Computed values

MoCo5RhGa (space group Pmmm) was studied in GGA-PBEsol, where its E_f equals -0.11 eV/atom. Within r2SCAN+U+rVV10, WSeF₂ (space group P31m, No. 157) is found to have an E_f of -1.71 eV/atom. Measurements on SrSeO4 (P21/c) find a formation enthalpy of -1142.6 kJ/mol (298 K). SrSeO₄ (space group P2₁/c, No. 14) was studied in GGA-PBE, where its E_f equals -1.67 eV/atom. Within r2SCAN+rVV10, Cu₂CdIn₂Se₅ (space group Cm, No. 8) is found to have an E_f of -0.56 eV/atom. Within HSE, ordered KLiSe₀.₅Te₀.₅ (space group P4mm, No. 99) (remark: doubtful: it includes the strain energy of another functional's geometry) is found to have an E_f of -1.26 eV/atom. In the lab, Li2O2 (P63/mmc) shows a formation enthalpy of -634.3 kJ/mol (298.15 K). Föppl-structure Li₂O₂ was studied in r2SCAN+U+rVV10, where its E_f equals -1.59 eV/atom. In the lab, IrSi (Pnma) shows a formation enthalpy of -129 kJ/mol. Within r²SCAN, MnP-type IrSi (space group Pnma, No. 62) is found to have an E_f of -0.73 eV/atom. CsRbMoSeS₂ (space group C2/m, No. 12) was studied in r2SCAN+rVV10, where its E_f equals -1.13 eV/atom. Mg₃V₂S₈ (space group R3̄m, No. 166) was studied in GGA-PBEsol, where its E_f equals -0.79 eV/atom. Dy₂Pd₂In (space group P4/mbm, No. 127) was studied in r²SCAN, where its E_f equals -0.96 eV/atom. Within AM05, TaV2C2 (space group R-3m) is found to have an E_f of -0.55 eV/atom. Within r²SCAN, YNbCo (space group I4/mmm) is found to have an E_f of 0.07 eV/atom. Fr₂AuSbCl₆ (space group Fm3̄m, No. 225) was studied in r2SCAN+rVV10, where its E_f equals -1.43 eV/atom. Within r²SCAN, Ti₄PdSi (space group P4/mcc, No. 124) is found to have an E_f of -0.49 eV/atom. Within rev-vdW-DF2, Ba4GaO (space group P21/m) is found to have an E_f of -1.01 eV/atom. Within r²SCAN, LiFe₃Pd₄Al₈ (space group Pm3̄m, No. 221) is found to have an E_f of -0.57 eV/atom. Within r2SCAN+SOC, ordered CdS₀.₈Te₀.₂ (space group I4̄m2, No. 119) (remark: doubtful: it includes the strain energy of another functional's geometry) is found to have an E_f of -0.75 eV/atom. Experiment gives Ge3N4 (phase not stated) a formation enthalpy of -61.9 kJ/mol (298 K). Within r²SCAN, Ge3N4 (space group P21/m) is found to have an E_f of 0.24 eV/atom. Measurements on Ta2Al (P42/mnm) find a formation enthalpy of -34.2 kJ/mol, or -0.118 eV/atom (298 K, Knudsen effusion mass spectrometry). Within r²SCAN, Ta2Al (space group P63/mmc) is found to have an E_f of -0.16 eV/atom. CSi5 (space group C2/m) was studied in MACE-MPA-0 (machine-learned potential) (remark: doubtful: it relaxed to a cell whose proportions differ from the given one's by over 8%), where its E_f equals 0.16 eV/atom. Hg2Zn2S3Se (space group Cm) was studied in MACE-MPA-0 (machine-learned potential), where its E_f equals -0.45 eV/atom. Within r2SCAN+D3, anti-CdCl2-type Y₂C is found to have an E_f of -0.42 eV/atom. LuMoGe (space group Cmcm, No. 63) was studied in r²SCAN, where its E_f equals -0.41 eV/atom. Within r²SCAN, Bi₃AsTe₆ (space group R3m, No. 160) is found to have an E_f of -0.18 eV/atom.